Within r2SCAN, the (0001) surface plane of Gd6WO12 (R-3, No. 148) is found to have a surface energy of 0.84 J/m2.
The (001) surface plane of Ca2Si5N8 (Cc, No. 9) (Si-terminated, with CaN beneath and, on the other side, Si-terminated, with 2 N beneath) was studied in r2SCAN, where its avg. surface energy γ_s equals 2.19 J/m2 and its average isotropic surface stress (positive = tensile) equals 1.4 N/m.
Within r2SCAN with HSE06 band edges, the point defect Vac_V in BaZn3V2O8(OH)2 (R-3m, No. 166) (remark: By its imaginary polar vibration the perfect crystal would distort at 0 K, and these numbers are for the undistorted form) is found to have a (2+/1+) defect level above the top of the valence band of 1.85 eV and a (2+/1+) defect level below the bottom of the conduction band of 2.81 eV.
CoFe3(PO4)4 (Pm, No. 6) was studied in r2SCAN+U, where its elastic tensor component C46 equals -1.7 GPa.
K3Ag3Sb2 (R-3m, No. 166) was studied in PBEsol, where its cell volume per atom equals 29.9 Å³ per atom.
ErBi2O4I (P4/mmm, No. 123) (evaluated at temperature T = 300 K) was studied in r2SCAN, where its lattice contribution to the thermal conductivity parallel to a equals 7.2 W/(m K), its b-axis lattice thermal conductivity equals 7.2 W/(m K) and its lattice thermal conductivity along the c axis equals 1.3 W/(m K).
Within r2SCAN+rVV10, Rb2EuBr5 (Pnma, No. 62) is found to have a net magnetization of 0.75 μ_B/atom.
Within r2SCAN shifted to the HSE06 gap, Na2LiAlAs2 (Cmce) is found to have a calculated absorption edge offset above E_g of 0.04 eV, a direct absorption edge (α = 10 μm⁻¹) of 3.01 eV, an α at 589 nm (direct transitions only) of 0.00 per μm and a limiting efficiency of a 0.5-micrometre-thick solar cell based on the direct absorption spectrum of 18.1 %.
Within r2SCAN+rVV10, the (102) surface of AuAs3 (I-42d) is found to have a work function Φ of 5.10 eV.
Within r2SCAN+U, Y2CrSbO7 (Imma) (at 600 K) is found to have a frequency ω at which the normalized cumulative κ_L reaches 50% of 77 cm-1 and a frequency ω at which the normalized cumulative κ_L reaches 90% of 345 cm-1.
Ac2SH4 (R-3m) was studied in TM, where its hole conductivity effective mass (directional harmonic mean) equals 0.439 m_e.
Within WC, Ba2LaRuO6 (R-3, No. 148) (uniaxial strain ∥ [11-20]: -2%) (remark: not the ground state) is found to have a maximum site-projected spin moment of 1.856 Bohr magnetons. In experiments on unstrained Ba2LaRuO6 (P-1), the ordered moment is 1.96 μB (powder, for Ru, neutron diffraction).